compound  space group  system  method  remark  result  lab value
HoLi$_2$IO$_6$  R$\bar{3}$  -  HSE06  4f levels left out  theoretical band gap 4.92 eV  -
In$_3$RhMg$_3$Ge$_2$  P$\bar{6}$2m  -  r2SCAN  -  reflectance (450 nm) 60 %; reflectance (550 nm) 57 %; reflectance (633 nm) 62 %; reflectance (650 nm) 62 %  -
Mg3GaBi2  C2/m  -  r2SCAN+rVV10  -  states at the Fermi level 0.28 per eV per atom  -
GaCr$_2$V (100)  Ama2  half a layer of Cr termination above VCrGa, pattern: 2 of 2 that end so  r2SCAN  -  tensile surface stress averaged over directions 0.9 N/m  -
CrN  P6$_3$/mmc  -  r2SCAN  -  shear modulus 199 GPa; Young's modulus 478 GPa; Poisson ratio 0.20; density 6.20 g/cm³; hydrostatic bulk modulus 261 GPa; universal anisotropy index 0.16  CrN (B1, Fm-3m): density = 6.1 g/cm³ (X-ray density); CrN (Fm-3m): Young's modulus = 400 GPa (298 K), Poisson's ratio = 0.22 (film); CrN (Pnma): bulk modulus = 243 GPa (zero-pressure modulus from compression)
MoAgCl$_6$  P$\bar{1}$  -  r2SCAN+U+rVV10  -  largest spin moment within a sphere 1.40 μB  -
ordered Ge$_{0.5}$Si$_{0.5}$C  P$\bar{6}$m2  under 1.5 GPa pressure  HSE06+D3(BJ)  -  theoretical smallest direct gap 2.355 eV  -
Ir2MnSn  P4/mmm  -  r2SCAN  -  largest atomic moment 3.92 μB; magnetisation 0.00 T; size of the spin polarisation at Fermi level 0.00 %; lead of parallel spins over the best other order -95 meV per magnetic atom  -
PaTlO$_3$  Pm$\bar{3}$m  -  r2SCAN, harmonic  -  top of the phonon spectrum by r2SCAN 798 cm⁻¹; lowest phonon among the waves that double the cell (negative if imaginary) by r2SCAN 43 cm⁻¹; ratio of the lowest phonon gap's upper edge to its lower (1 if there is no gap) by r2SCAN 1.56; frequency of the octahedra's tilt by r2SCAN (negative if imaginary) 76 cm⁻¹  -
ordered LaIn$_{0.25}$Ga$_{0.75}$ (11$\bar{2}$0)  R$\bar{3}$m  film 5.3 angstroms in thickness  r2SCAN  doubtful: the cells may differ in a second way, such as a distortion that only some of them made, so their differences needn't come from the stated change  density of states within about 0.2 eV of the Fermi level 0.846 states/eV per atom  -
Au₁₀Al₂Bi  Fmmm  -  r2SCAN  -  formation energy -0.10 eV/atom  -
ordered Mg$_{0.75}$Zn$_{0.25}$Ag$_3$  P4/mmm  -  r2SCAN  -  mean Bader charge (Mg) 1.57 e; mean Bader charge (Ag) -0.42 e; mean Bader charge (Zn) 0.31 e  -
MgK$_2$S$_2$  Ibam  -  HSE06  -  theoretical band gap 3.98 eV  -
Pt$_2$RhV  Amm2  -  r2SCAN  -  site moments (Rh) -0.46 μB  -
VZn$_2$BiO$_6$  P$\bar{1}$  Cr-on-Zn substitution ($\mathrm{Cr_{Zn}}$), atomic position 2i: 0.28, 0.39, 0.67  HSE06  -  transition level above valence band (+3/+2) 0.71 eV; transition level below conduction band (+3/+2) 3.34 eV; transition level above valence band (+2/+1) 1.94 eV; transition level below conduction band (+2/+1) 2.11 eV; transition level above valence band (+1/0) 2.93 eV; transition level below conduction band (+1/0) 1.12 eV  -
ZnCa$_2$O$_2$Br$_2$  C2/m  -  r2SCAN  -  theoretical smallest direct gap 4.549 eV  -
BaSrZrS4  I4mm  -  r2SCAN+rVV10  -  energy above hull 84 meV/atom; cohesive energy 5.38 eV/atom; density 3.93 g/cm³  -
L12 InPt$_3$ (110)  -  half a layer of Pt termination above PtIn  r2SCAN  -  outer atoms move out from slab middle (Pt) -0.33 Å  -
Cu3Au8Al2  Cmmm  -  r2SCAN  -  resistivity times mean free path along worst axis 11.5 ×10⁻¹⁶ Ω m²  -
BiLaSe$_3$  P2$_1$/m  -  HSE06  -  theoretical least direct gap 1.47 eV; theoretical band gap with spin-orbit coupling 0.79 eV; theoretical least direct gap with spin-orbit coupling 0.79 eV  -
ordered Ba$_{0.5}$Ca$_{0.5}$O  Pnma  -  r2SCAN  -  elastic constant (C44) 25.4 GPa; elastic constant (C55) 43.9 GPa; elastic constant (C66) 31.0 GPa  -
GaFe$_2$MnO$_6$  P$\bar{1}$  -  r2SCAN+U  -  volume 10.1 Å³/atom  -
CeLiKBr$_5$  C2/c  -  r2SCAN+U  -  energy above hull 43 meV/atom; density 3.36 g/cm³  -
Ba$_2$Ta$_6$O$_{21}$Se$_2$  C2/m  -  r2SCAN  -  elastic constant (C46) 16.0 GPa  -
alpha-PbO2  Pbcn  (010) surface, ending in 2 O over Pb  r2SCAN  -  surface energy 1.06 J/m2  -
MnBaTeO$_6$  P312  -  r2SCAN+U  -  distance to the next valence band of its spin 0.11 eV  -
InMnF$_6$  R$\bar{3}$m  -  PBEsol+DMFT  -  theoretical band gap 0.00 eV  -
Bi4MgO9  P2/c  -  r2SCAN  without LO-TO splitting  highest zone-center phonon 671 cm-1  -
Ru$_2$Ba$_3$NaO$_9$  P$\bar{3}$m1  Cs-on-Ba substitution ($\mathrm{Cs_{Ba}}$) (site 1 of 2), 1 out of 6  PBEsol  -  substitution energy 4.20 eV  -
SrScAu2Ga2  P-3m1  -  r2SCAN  -  interband ε2 (3 eV) 13; interband ε2 (5 eV) 6.6  -
NiCo$_2$FeB$_4$  Pm  Ru-on-Fe substitution ($\mathrm{Ru_{Fe}}$), 1 out of 4  optB86b-vdW  doubtful: it includes the strain energy of another functional's geometry  substitution energy 0.62 eV  -
CaYCuAl  F-43m  on the lattice of CaYCuGa  PBEsol  -  lowest optical phonon at the zone centre (negative if imaginary) 82.84 cm⁻¹  -